With r2SCAN+D3(BJ)-ATM, we obtain for CsIrTe2 (P-3m1) a formation enthalpy of -0.64 eV/atom. Calculations on AlAsO4 (P3121) with r2SCAN yield an average volume per atom of 13.7 Å3/atom. When AlAsO4 (P3121) is measured, the volume is 13.68 Å³/atom (diffraction). With G0W0+BSE, we obtain for H6 Li2 O6 Pt1 (P-3, no. 147) (-2.25% isotropic strain within the (0001) plane) a refractive index at 589 nm including excitonic effects of 1.829. With r2SCAN, we obtain for LiF (Fm-3m) a DOS effective mass md* of the conduction band of 0.89 m_e, an effective density of states in the conduction band at 300 K of 2.1e+19 cm⁻³, an effective mass of a hole (m*h) of 3.5 m_e, a mh* (DOS) of 19 m_e, an effective density of states in the valence band at 300 K of 2.1e+21 cm⁻³ and an energy offset between the first and second valence bands of 0.00 eV. With r2SCAN+rVV10, we obtain for Al1 La5 Te4 (I4/m, no. 87) a number of electrons in occupied 5s states per Te atom of 1.6, an occupied Te 5s band centre relative to EF of -12.04 eV, a number of electrons in occupied 5p states per Te atom of 4.4 and an occupied Te 5p band centre relative to EF of -3.77 eV. Calculations on Ir2 Rh1 V1 (Cmcm, no. 63) with r2SCAN yield a real part of the relative permittivity at 633 nm of 12 and an imaginary dielectric function ε2(633 nm) of 58. With MACE-MPA-0 (machine-learned potential), we obtain for Ga1 Ru3 Ti2 (P4/mmm, no. 123) a lowest zone-centre optic mode frequency (negative when imaginary) of 111.6 cm^-1. With r2SCAN, we obtain for the (1 3 1) surface of O5 Sr2 Tl2 (Cmc2_1, no. 36) a γ_surf of 0.65 J/m². Calculations on As2 Cu1 Y1 Zn1 (P3m1, no. 156) with r2SCAN yield a F_vib(50 K) of 26 meV/atom, a F_vib(100 K) of 22 meV/atom, a F_vib(200 K) of 0.0 meV/atom, a F_vib(298 K) of -33 meV/atom, a F_vib(600 K) of -178 meV/atom and a F_vib(1000 K) of -429 meV/atom. Calculations on Mn4GeC2As (P-6m2) with r2SCAN yield a plasma frequency ωp of 3.01 eV, a Fermi-surface rms average of vF of 3.48 ×10⁵ m/s, a ρ0 × λ of 20.6 ×10⁻¹⁶ Ω m², a minimum plasma frequency of 2.33 eV, a ħω_p (max) of 3.30 eV and a best-axis ρλ of 17.5 ×10⁻¹⁶ Ω m². With r2SCAN shifted to the HSE06 gap, we obtain for Rb2Mg(SO4)2·6H2O (P2_1/c, no. 14) a direct absorption onset at α = 1 μm⁻¹ of 8.06 eV, a calculated onset energy in excess of the band gap Eg of 1.01 eV, a direct absorption onset at α = 10 μm⁻¹ of 9.12 eV, an optical absorption coefficient for vertical transitions at a wavelength of 589 nm of 0.00 per μm and an ideal solar cell efficiency η (thickness L = 0.5 μm, direct absorption) of 0.0 %. With r2SCAN, we obtain for Al1 Nb6 Ta1 (Pm-3, no. 200) a formation enthalpy of -0.14 eV/atom. Calculations on Al8 Cu4 Eu1 (I4/mmm, no. 139) with PBE+U yield an average volume per atom of 15.8 Å3/atom. Calculations on ZrCuSiAs-type LaZnAsO (P4/nmm, no. 129) with r2SCAN yield a mean phonon frequency ⟨ω⟩ for La atoms of 131 cm^-1, a mean phonon frequency ⟨ω⟩ for Zn atoms of 129 cm^-1, a mean phonon frequency ⟨ω⟩ for As atoms of 150 cm^-1 and a mean phonon frequency ⟨ω⟩ for O atoms of 365 cm^-1. Calculations on HfSi2 on SiGe(110) with r2SCAN yield an interface energy per unit area of 1.32 J/m². Calculations on the O self-interstitial paired with a Hf substitutional on Zr in monoclinic zirconium oxide (P2_1/c, no. 14) with HSE06 yield a defect magnetic moment μ in the q = +2 state of 0 μB, a defect magnetic moment μ in the q = 0 state of 0 μB and a defect magnetic moment μ in the q = -2 state of 0 μB. Calculations on Cu1 K1 Sc1 Se3 (P2_1/m, no. 11) with r2SCAN+rVV10 yield a PDOS(EF) of copper 3d orbitals per eV per atom of Cu of 0.67, a PDOS(EF) of scandium 3d orbitals per eV per atom of Sc of 0.15 and a PDOS(EF) of selenium 4p orbitals per eV per atom of Se of 0.59. With r2SCAN+rVV10, we obtain for DyAgSb2 (P4/nmm) a bulk elastic modulus of 75 GPa. With r2SCAN, we obtain for Al3 Ru2 (I4/mmm, no. 139) a dNN(Ru–Al) of 2.51 Å. With r2SCAN with HSE06 band edges, we obtain for N on O's site in Y4Ga2O9 (P21/c) (site 4e at 0.32 0.73 0.39) a zero-phonon line (ZPL) for electron capture at q = 0 of 3.09 eV, a reorganisation energy λ for electron capture by a centre of charge 0 of 1.26 eV, an average phonon energy for electron capture in charge state 0 of 55 meV, a lower-bound estimate of the Huang–Rhys parameter S for electron trapping in charge state 0 of 22.7, a classical NMP barrier (e⁻ capture, initial charge state 0) of 0.66 eV and a PL peak position for radiative electron capture by the 0 charge state of 1.83 eV. With r2SCAN, we obtain for Fe1 N3 Sr3 (P6_3/m, no. 176) (temperature: 600 K) a cutoff frequency for 50% of the phonon heat transport of 45 cm^-1 and a cutoff frequency for 90% of the phonon heat transport of 120 cm^-1. With r2SCAN+rVV10, we obtain for VSb3Se8 (R-3m) an average self-force constant of V of 151 N/m, an average self-force constant of Sb of 138 N/m and an average self-force constant of Se of 94 N/m. Calculations on C2 Mo1 Ta1 (P-6m2, no. 187) (strained +4.5% in shear between [0001] and [11-20]) with r2SCAN yield a calculated band-gap energy of 0.00 eV. Calculations on Ru2ZnSi (Cmcm) with r2SCAN yield a real part of the relative permittivity at 633 nm of 1.5 and an imaginary dielectric function ε2(633 nm) of 6.7.